Q: What does r2SCAN give for Ag2Au9In (space group P4/mmm)?
A: The mean interband ε2 from 800 to 2500 nm is 21.

Task: estimate the r2SCAN result for MoCoB (space group Pnma).
Answer: mean Bader charge (Mo) 0.91 e, mean Bader charge (Co) -0.16 e and mean Bader charge (B) -0.76 e

Task: estimate the r2SCAN+U result for RbSrUBr6 (space group P-31c).
Answer: formation energy -2.05 eV/atom

Q: What does r2SCAN give for 24R-SiC (space group R3m)?
A: The rms displacement along one axis at 298 K (Si) is 0.049 Å and the rms displacement along one axis at 298 K (C) is 0.054 Å.

Task: estimate the r2SCAN+rVV10 result for BaLaAlO4 (space group P2_12_12_1).
Answer: shear modulus 58 GPa and Young's modulus 149 GPa

Q: What does r2SCAN+SOC give for mobile holes (h⁺) in Si (space group Ia-3) (remark: The undoped crystal's own electrons and holes change the coefficient by 10 μV/K or more up to 10²⁰ per cm³ at 300 K, up to 10²⁰ at 600 K and up to 10²⁰ at 900 K, and the second set's often at heavier doping and lower temperature too. Those values, of which some even have their sign reversed, hang on the overlap, and on giving electrons and holes the same relaxation time. r2SCAN can close a real gap. HSE06 gives these bands no gap)?
A: The Seebeck coefficient at 600 K (doping 1e+18 per cm³) is -4 μV/K, the Seebeck coefficient at 600 K (doping 1e+19 per cm³) is 2 μV/K, the Seebeck coefficient at 600 K (doping 1e+20 per cm³) is 53 μV/K and the Seebeck coefficient at 600 K (doping 1e+21 per cm³) is 57 μV/K.

Q: What does r2SCAN give for Zr2Co3CuAl2 (space group P3m1)?
A: The bulk modulus is 134 GPa.

Q: What does vdW-DF-cx give for BaSrPdAg (space group Amm2) ((001) biaxial strain, ε = -2%)?
A: The density of states within about 0.2 eV of the Fermi level is 0.485 states/eV per atom, the mean Fermi velocity is 5.300 10⁵ m/s, the energy relative to the unstrained cell is 4.851 meV/atom and the mean in-plane stress, positive in tension is -1.309 GPa.

Q: What does r2SCAN give for the (10-10) surface of TbPdIn (space group P-62m) (ending in half a plane of TbPdIn over In)?
A: The tensile surface stress averaged over directions is 0.9 N/m.

Task: estimate the r2SCAN result for Y2Ru2Si2C (space group C2/m).
Answer: elastic constant (C46) -4.9 GPa

Task: estimate the r2SCANh result for CoP (space group Pnma).
Answer: isotropic shear modulus 127 GPa, isotropic Young's modulus 316 GPa, isotropic Poisson's ratio 0.246, elastic constant C11 403 GPa, elastic constant C12 112 GPa and elastic constant C13 97.2 GPa

Task: estimate the rVV10 result for C8H18N2O4 (space group C2/m) (at 6 gigapascals).
Answer: volume 6.6 Å³/atom
In experiments on C8H18N2O4 (C2/m) at ambient pressure, the volume is 8.38 Å³/atom (298 K, diffraction).